Computed values

Au (Fm-3m), +1.2% uniaxial strain along [110]
functional: EAM (force field)
volume: 17 Å³ per atom
experiment: unstrained Au (Fm-3m): volume = 16.96 Å³/atom (diffraction)

La2Pt3AuAl4 (P-4m2)
functional: r²SCAN
reflectance (450 nm): 53 %
reflectance (550 nm): 54 %
reflectance (633 nm): 63 %
reflectance (650 nm): 63 %

CoLaZn2 (R3m, no. 160)
functional: r²SCAN
net magnetic moment: 0.0 μB per atom

AsO4Zr (Cm, no. 8)
functional: HSE06
calculated least direct gap: 5.57 eV
calculated band gap with spin-orbit coupling: 5.34 eV

Hf3CoIn (P21/m)
functional: r²SCAN
states at the Fermi level per eV per atom of its element (Hf 5d): 0.70
states at the Fermi level per eV per atom of its element (Co 3d): 0.61
states at the Fermi level per eV per atom of its element (In 5s): 0.047
states at the Fermi level per eV per atom of its element (In 5p): 0.42

F-43m CdS(111)A on P63/mmc Li3P(0001)
functional: r2SCAN+rVV10 with HSE06 band edges
valence offset (film less substrate): -1.44 eV
conduction offset (film less substrate): -0.615 eV

alpha-B3BiO6
functional: r²SCAN
isochoric specific heat at 298 K: 0.417 J/(g K)

Ti3Pt (Pm-3n), Y substituting for Pt, 1 in 8
functional: PBEsol
substitution energy: 4.6 eV